crystal; space group; case; theory; result; measured
Bi10Se3; R-3m; -; rev-vdW-DF2; mean atomic volume 33.0 Å^3/atom; -
Ni3RhSe6; R3; -; DFT-r2SCAN; formation energy from the elements -0.35 eV atom⁻¹; -
Bi4HfSc3; Cmmm; -; r2SCAN+rVV10; "ħω_p (intraband, unscreened) 3.48 eV; minimum unscreened plasma energy over polarizations 3.40 eV; lowest-energy plasmon 15.90 eV; solar absorptivity of the opaque material 54 %; luminous transmittance of a 10 nm thick film 25 %; width of the hyperbolic region 0.00 eV"; -
NbTi2MnO8; Cmmm; -; r2SCAN+U; "density of states effective mass for electrons 11 m_e; Nc at 300 K 9.5e+20 cm^-3; separation between the lowest conduction band and the next one of the same spin 0.52 eV; valence-band hole effective mass 3.9 m_e; density-of-states mass md* for holes 10 m_e; VB effective density of states at 300 K 7.9e+20 cm^-3"; -
Pd5ScAs; P4/mmm; -; DFT-r2SCAN; "a-axis lattice constant 4.007 Å; lattice constant c 6.984 Å; mass per unit volume 9.655 g cm⁻³; ⟨dNN⟩ 2.597 Å"; -
Zn2Na3O4; Pnnm; -; DFT-r2SCAN; "zz component of the Zn electric-field-gradient tensor in its principal axis system 2.81 ×10²¹ V/m²; asymmetry parameter η of the Zn EFG tensor 0.55; Zn quadrupolar coupling constant CQ (absolute value) 8.28 MHz; highest-frequency Zn NQR line 2.36 MHz"; -
junction between SiGe (87.5% Ge) and Si, pseudomorphic on Si0.5Ge0.5(001); -; -; HSE06 with spin–orbit coupling; "band offset CBM(Si) − CBM(Si0.125Ge0.875) -0.641 eV; band offset VBM(Si0.125Ge0.875) − VBM(Si) 0.657 eV; calculated band gap of Si0.125Ge0.875 0.777 eV; calculated band gap of Si 0.793 eV"; -
ZrLa2S5; Pnma; -; DFT-r2SCAN; "11 component of the elastic stiffness tensor in Voigt notation 103 GPa; 12 component of the elastic stiffness tensor in Voigt notation 71.6 GPa; 13 component of the elastic stiffness tensor in Voigt notation 37.2 GPa; 22 component of the elastic stiffness tensor in Voigt notation 161 GPa; 23 component of the elastic stiffness tensor in Voigt notation 69.8 GPa; 33 component of the elastic stiffness tensor in Voigt notation 127 GPa"; -
V2Ca2O7; C2/m; valence-band holes; HSE06 with spin–orbit coupling; "absolute Seebeck coefficient S(T = 600 K) at doping level N = 1e+18 cm⁻³ 818 μV K⁻¹; absolute Seebeck coefficient S(T = 600 K) at doping level N = 1e+19 cm⁻³ 619 μV K⁻¹; absolute Seebeck coefficient S(T = 600 K) at doping level N = 1e+20 cm⁻³ 421 μV K⁻¹; absolute Seebeck coefficient S(T = 600 K) at doping level N = 1e+21 cm⁻³ 227 μV K⁻¹"; -
BeLiP; P63/mmc; -; DFT-PBEsol; mean atomic volume 13.6 Å^3/atom; BeLiP (P4/nmm): volume = 13.15 Å³/atom (diffraction)
Mg4PdAg2; R-3m; -; DFT-r2SCAN; bulk elastic modulus 64 GPa; -
GaAl2Li3O6; C2/m; -; G0W0+BSE; "binding energy of the lowest zero-momentum exciton 0.608 eV; spectral position of the lowest-energy bright exciton 7.352 eV; refractive index n at 589 nm with electron-hole interaction 1.802"; -